Simulation summary

- TaRuCN (P3m1): DFT-PBEsol DOS within ~0.2 eV of EF 0.350 states/eV per atom, mean Fermi velocity ⟨vF⟩ 5.817 10⁵ m/s, ħω_p (directional average) 5.521 eV, ħω_p,ab 4.544 eV, Drude plasma frequency for light polarized along c 7.082 eV, bulk resistivity × MFP, directional mean 11.47 10⁻¹⁶ Ω m²
- trigonal ordered Hg₀.₅Zn₀.₅S (No. 156), +2% (112̄0) biaxial strain: DFT-PBE hole eff. mass (directional harmonic avg.) 0.167 m_0
- hexagonal HfZr₂C (No. 194): DFT-PBEsol min. optical phonon freq. at Γ (imag. as negative) 45.00 cm⁻¹, phonon-limited basal-plane resistivity at room temperature 27.06 uOhm cm, phonon contribution to the c-axis resistivity at room temperature 27.41 uOhm cm, electron-phonon interaction constant lambda 0.317, average distance an electron travels between collisions at room temperature 8.134 nm
- CdSe (Cmc21): PET-OMAD-S (machine-learned potential) volume per atom 28.2 Å³ per atom; vs lab value: CdSe (P63mc): volume = 28.05 Å³/atom (diffraction)
- cubic AgSc₃N (No. 221): DFT-PBEsol (remark: without LO-TO splitting) highest-frequency Γ mode without LO–TO splitting 440 cm⁻¹
- cubic SnSc₃C (No. 221): PET-OMAD-S (machine-learned potential) volume per atom 18.0 Å³ per atom
- cubic ordered Rb₀.₂₅K₀.₇₅F (No. 221): PET-OMAD-S (machine-learned potential) bulk modulus B 32 GPa
- triclinic ordered BaSi₀.₂₅Ge₀.₇₅O₃ (No. 1): r2SCAN0 (remark: doubtful: it includes the strain energy of another functional's geometry) enthalpy of mixing ΔH_mix from the P212121 end members BaGeO₃ and BaSiO₃ 2.401 meV/atom
- orthorhombic Hg₃Lu (No. 63): linear response in PBEsol electron-phonon coupling constant 0.53
- Cs3Au2Sn2 (P-42m): DFT-PBE volume per atom 51.7 Å³ per atom
- (101̄10)-oriented rhombohedral Sc₅AuCu₄O₁₀ surface (No. 166): DFT-r2SCAN E_vac − E_VBM (semilocal DFT) 4.75 eV, surface semilocal EA 2.37 eV
- cubic La₄SbSe₃ (No. 221): DFT-PBE heat of formation -1.80 eV/atom
- cubic Cr₄Mn₃CeO₁₂ (No. 204): r2SCAN+U bulk modulus B 219 GPa
- NiMnAl2O6 (R3): r2SCAN+U G-modulus 134.8 GPa, modulus of elasticity 339 GPa
- huntite-type GdAl₃B₄O₁₂: DFT-r2SCAN D_calc 4.33 g/cm3, ΔE vs. competing phases -19 meV/atom, cohesive energy per atom 6.75 eV/atom
- orthorhombic Ta₂O₅ (No. 65): PBE0@PBE calculated minimum vertical band gap 5.240 eV; vs lab value: Ta2O5 (Amm2): band gap = 4.0 eV (powder, diffuse reflectance)
- tetragonal MoSrBa₂O₆ (No. 87): DFT-HSE06 heat of formation -2.65 eV/atom
- fluorite-type NiSi₂: DFT-r2SCAN DOS within ~0.2 eV of EF 0.271 states/eV per atom, mean Fermi velocity ⟨vF⟩ 6.652 10⁵ m/s, ħω_p (directional average) 5.314 eV, bulk resistivity × MFP, directional mean 13.94 10⁻¹⁶ Ω m²; vs lab value: plasma energy = 4.6 eV
- rhombohedral CdGeCl₆ (No. 146), free-standing 2D crystal, 2 layers thick: SevenNet-l3i5+D3(BJ) (machine-learned potential) cleavage energy Ecl 0.17 J/m^2
- wurtzite InP (No. 186): r2SCAN, harmonic r2SCAN frequency of the lowest optical mode at Γ (negative values denote imaginary frequencies) 54 cm⁻¹, highest Γ-point phonon frequency without LO-TO splitting (r2SCAN) 332 cm⁻¹, DFT (r2SCAN) frequency of the lowest-lying period-doubling lattice mode (imaginary taken as negative) 46 cm⁻¹, largest imaginary phonon frequency (r2SCAN, given as negative, 0 if none) 0 cm⁻¹, largest phonon wavenumber at the r2SCAN level 341 cm⁻¹, centre of gravity of the r²SCAN vibrational density of states 205 cm⁻¹; vs lab value: InP (zincblende, F-43m): highest zone-centre phonon = 308.2 cm⁻¹ (4.2 K, quoted from earlier work)
- ZnSe: Stillinger-Weber (force field) bulk modulus B 63 GPa; vs lab value: bulk modulus = 64.9 GPa (polycrystal, ultrasonic pulse-echo overlap)
- orthorhombic SrSi (No. 63): DFT (LDA) (remark: doubtful) mean Fermi velocity ⟨vF⟩ 3.554 10⁵ m/s
- monoclinic MnCoCuF₆ (No. 4): r2SCAN+U calculated min. direct gap 0.78 eV
- orthorhombic MgLi (No. 67), SL with (m, n) = (2, 2): DFT-PBEsol volume per atom 20.3 Å³ per atom